{"compound": "LaRh3Al2", "space_group": "P6/mmm", "method": "DFT-PBEsol", "elastic constant C33 [GPa]": 264.3, "elastic constant C44 [GPa]": 71.40, "direction-averaged ωp [eV]": 5.349, "unscreened plasma energy in the basal plane [eV]": 3.564, "intraband plasma energy for polarisation parallel to the c axis [eV]": 7.774, "ρ0λ averaged over transport directions [10⁻¹⁶ Ω m²]": 10.88}
{"compound": "Ba4Ru3O10", "space_group": "Cmce", "method": "rVV10", "elastic constant C33 [GPa]": 154, "elastic constant C44 [GPa]": 47.8, "elastic constant C66 [GPa]": 39.4}
{"compound": "Mn3Al2Si3O12", "space_group": "Ia-3d", "method": "BLYP", "elastic constant C33 [GPa]": 256, "elastic constant C44 [GPa]": 76.0, "elastic constant C66 [GPa]": 76.0, "measured": "C44 = 95.2 GPa (spessartite, garnet, single crystal, 298 K, 95 mol% spessartite)"}
{"compound": "zinc-blende InSb", "space_group": "F-43m", "method": "optB88-vdW", "elastic constant C33 [GPa]": 54.4, "elastic constant C44 [GPa]": 25.0, "elastic constant C66 [GPa]": 25.0, "measured": "C44 = 30.2 GPa (ZnS type, single crystal, adiabatic)"}
{"compound": "Ga3NPAs", "space_group": "P3m1", "method": "DFT-PBEsol", "elastic constant C33 [GPa]": 198.2, "elastic constant C44 [GPa]": 44.08, "direction-averaged ωp [eV]": 1.533, "unscreened plasma energy in the basal plane [eV]": 1.696, "intraband plasma energy for polarisation parallel to the c axis [eV]": 1.139, "ρ0λ averaged over transport directions [10⁻¹⁶ Ω m²]": 95.54}
{"compound": "Ca2Cu3Ga", "space_group": "P63/mmc", "method": "DFT-PBEsol", "elastic constant C33 [GPa]": 130.4, "elastic constant C44 [GPa]": 32.27, "Poisson's ratio (Hill)": 0.289, "vL (polycrystal) [km s⁻¹]": 4.666, "polycrystalline shear wave velocity [km s⁻¹]": 2.540, "θD from the mean sound velocity [K]": 326.7}
{"compound": "AlB2-type HfB2", "space_group": "P6/mmm", "method": "BLYP", "elastic constant C33 [GPa]": 404, "elastic constant C44 [GPa]": 223, "elastic constant C66 [GPa]": 237}
{"compound": "Ru4GeSi3", "space_group": "P4/mmm", "method": "DFT-PBEsol", "elastic constant C33 [GPa]": 481.1, "elastic constant C44 [GPa]": 79.33, "Poisson's ratio (Hill)": 0.318, "vL (polycrystal) [km s⁻¹]": 6.662, "polycrystalline shear wave velocity [km s⁻¹]": 3.444, "θD from the mean sound velocity [K]": 493.0}
{"compound": "Zr3NbIn2C2", "space_group": "P3m1", "method": "DFT-PBEsol", "elastic constant C33 [GPa]": 234.6, "elastic constant C44 [GPa]": 90.41, "Poisson's ratio (Hill)": 0.238, "vL (polycrystal) [km s⁻¹]": 5.764, "polycrystalline shear wave velocity [km s⁻¹]": 3.379, "θD from the mean sound velocity [K]": 431.8}
{"compound": "marcasite-type FeSe2", "method": "revPBE", "elastic constant C33 [GPa]": 221, "elastic constant C44 [GPa]": 67.9, "elastic constant C66 [GPa]": 106}
{"compound": "Mo2N", "space_group": "P-31m", "method": "DFT-PBEsol", "elastic constant C33 [GPa]": 428.8, "elastic constant C44 [GPa]": 177.6, "Poisson's ratio (Hill)": 0.313, "vL (polycrystal) [km s⁻¹]": 7.295, "polycrystalline shear wave velocity [km s⁻¹]": 3.807, "θD from the mean sound velocity [K]": 554.3}
{"compound": "Mg2YSi2", "space_group": "P4/mmm", "method": "DFT-PBEsol", "elastic constant C33 [GPa]": 176.2, "elastic constant C44 [GPa]": 34.29, "Poisson's ratio (Hill)": 0.253, "vL (polycrystal) [km s⁻¹]": 6.374, "polycrystalline shear wave velocity [km s⁻¹]": 3.667, "θD from the mean sound velocity [K]": 448.8}
{"compound": "LaMgPtGe2", "space_group": "I-4m2", "method": "DFT-PBEsol", "elastic constant C33 [GPa]": 172.1, "elastic constant C44 [GPa]": 67.96, "direction-averaged ωp [eV]": 3.697, "unscreened plasma energy in the basal plane [eV]": 3.899, "intraband plasma energy for polarisation parallel to the c axis [eV]": 3.256, "ρ0λ averaged over transport directions [10⁻¹⁶ Ω m²]": 23.57}
{"compound": "GaGeSb", "space_group": "P-3m1", "method": "hybrid DFT (HSE06)", "elastic constant C33 [GPa]": 123.7, "elastic constant C44 [GPa]": 34.43, "Poisson's ratio (Hill)": 0.230, "empirically predicted hardness HV [GPa]": 5.579, "vL (polycrystal) [km s⁻¹]": 4.418, "polycrystalline shear wave velocity [km s⁻¹]": 2.618}
{"compound": "rutile NiF2", "method": "HSEsol", "elastic constant C33 [GPa]": 236, "elastic constant C44 [GPa]": 47.3, "elastic constant C66 [GPa]": 108, "measured": "C33 = 220.8 GPa (300 K, ultrasonic pulse superposition), C44 = 46.5 GPa (300 K, ultrasonic pulse superposition), C66 = 99.4 GPa (300 K, ultrasonic pulse superposition)"}
{"compound": "LaRhSiP", "space_group": "P4/nmm", "method": "DFT (r2SCAN)", "elastic constant C33 [GPa]": 166.7, "elastic constant C44 [GPa]": 44.65, "Poisson's ratio (Hill)": 0.264, "vL (polycrystal) [km s⁻¹]": 5.448, "polycrystalline shear wave velocity [km s⁻¹]": 3.087, "θD from the mean sound velocity [K]": 376.4}
{"compound": "Ta2W9Mo", "space_group": "P-3m1", "method": "DFT-PBEsol", "elastic constant C33 [GPa]": 475.0, "elastic constant C44 [GPa]": 150.9, "Poisson's ratio (Hill)": 0.297, "vL (polycrystal) [km s⁻¹]": 5.178, "polycrystalline shear wave velocity [km s⁻¹]": 2.784, "θD from the mean sound velocity [K]": 368.0}
{"compound": "Hf2RuGe2", "space_group": "P4/mbm", "method": "DFT (r2SCAN)", "elastic constant C33 [GPa]": 253.4, "elastic constant C44 [GPa]": 105.9, "Poisson's ratio (Hill)": 0.300, "vL (polycrystal) [km s⁻¹]": 4.903, "polycrystalline shear wave velocity [km s⁻¹]": 2.619, "θD from the mean sound velocity [K]": 338.6}
{"compound": "chalcopyrite CuInSe2", "space_group": "I-42d", "method": "vdW-DF-cx", "elastic constant C33 [GPa]": 77.3, "elastic constant C44 [GPa]": 29.5, "elastic constant C66 [GPa]": 29.4}
{"compound": "villiaumite (NaF)", "method": "SCAN", "elastic constant C33 [GPa]": 132}
{"compound": "Ti2Al", "space_group": "P63/mmc", "method": "DFT-PBEsol", "elastic constant C33 [GPa]": 233.9, "elastic constant C44 [GPa]": 70.56, "Poisson's ratio (Hill)": 0.261, "vL (polycrystal) [km s⁻¹]": 7.119, "polycrystalline shear wave velocity [km s⁻¹]": 4.050, "θD from the mean sound velocity [K]": 531.2}
{"compound": "Sc4AgNi2Hg", "space_group": "R-3m", "method": "DFT-PBEsol", "elastic constant C33 [GPa]": 150.4, "elastic constant C44 [GPa]": 31.04, "Poisson's ratio (Hill)": 0.360, "vL (polycrystal) [km s⁻¹]": 4.555, "polycrystalline shear wave velocity [km s⁻¹]": 2.131, "θD from the mean sound velocity [K]": 273.8}
{"compound": "ZrB12", "space_group": "Fm-3m", "method": "DFT (LDA)", "elastic constant C33 [GPa]": 460, "elastic constant C44 [GPa]": 267, "elastic constant C66 [GPa]": 267, "measured": "C44 = 265 GPa (low-temperature measurement)"}
{"compound": "zinc-blende ZnSe", "method": "rVV10", "elastic constant C33 [GPa]": 77.8, "elastic constant C44 [GPa]": 35.4, "elastic constant C66 [GPa]": 35.4, "measured": "C44 = 44.1 GPa (cubic ZnS structure)"}
{"compound": "CaNiPN", "space_group": "P4/nmm", "method": "hybrid DFT (HSE06)", "elastic constant C33 [GPa]": 286.0, "elastic constant C44 [GPa]": 77.44, "Poisson's ratio (Hill)": 0.285, "vL (polycrystal) [km s⁻¹]": 6.970, "polycrystalline shear wave velocity [km s⁻¹]": 3.823, "θD from the mean sound velocity [K]": 534.0}
{"compound": "Ca4Ag3Bi", "space_group": "R-3m", "method": "DFT (r2SCAN)", "elastic constant C33 [GPa]": 40.93, "elastic constant C44 [GPa]": 18.98, "Poisson's ratio (Hill)": 0.291, "vL (polycrystal) [km s⁻¹]": 3.329, "polycrystalline shear wave velocity [km s⁻¹]": 1.807, "θD from the mean sound velocity [K]": 200.6}
{"compound": "InAl4AsSb4", "space_group": "I-4", "system": "at 1 GPa", "method": "hybrid DFT (HSE06)", "elastic constant C33 [GPa]": 91.60, "elastic constant C44 [GPa]": 41.84, "Poisson's ratio (Hill)": 0.274, "vL (polycrystal) [km s⁻¹]": 4.781, "polycrystalline shear wave velocity [km s⁻¹]": 2.668, "θD from the mean sound velocity [K]": 290.0}
{"compound": "rock-salt PbSe", "space_group": "Fm-3m", "method": "vdW-DF2", "elastic constant C33 [GPa]": 96.1, "elastic constant C44 [GPa]": 16.0, "elastic constant C66 [GPa]": 16.0, "measured": "C44 = 16.42 GPa (rock salt, 195.8 K)"}
{"compound": "Zr3Ir2RhIn3", "space_group": "P-62m", "method": "DFT-PBEsol", "elastic constant C33 [GPa]": 161.3, "elastic constant C44 [GPa]": 85.97, "Poisson's ratio (Hill)": 0.346, "vL (polycrystal) [km s⁻¹]": 4.554, "polycrystalline shear wave velocity [km s⁻¹]": 2.209, "θD from the mean sound velocity [K]": 280.1}
{"compound": "MoNb4N5", "space_group": "P-6m2", "method": "DFT-PBEsol", "elastic constant C33 [GPa]": 790.8, "elastic constant C44 [GPa]": 205.8, "Poisson's ratio (Hill)": 0.232, "vL (polycrystal) [km s⁻¹]": 8.730, "polycrystalline shear wave velocity [km s⁻¹]": 5.156, "θD from the mean sound velocity [K]": 776.6}
{"compound": "rock-salt CaSe", "space_group": "Fm-3m", "method": "PBE+D3", "elastic constant C33 [GPa]": 124, "elastic constant C44 [GPa]": 27.3, "elastic constant C66 [GPa]": 27.3}
{"compound": "Mg3ZrRh4", "space_group": "R-3m", "method": "DFT-PBEsol", "elastic constant C33 [GPa]": 253.7, "elastic constant C44 [GPa]": 60.84, "Poisson's ratio (Hill)": 0.301, "vL (polycrystal) [km s⁻¹]": 5.434, "polycrystalline shear wave velocity [km s⁻¹]": 2.900, "θD from the mean sound velocity [K]": 388.8}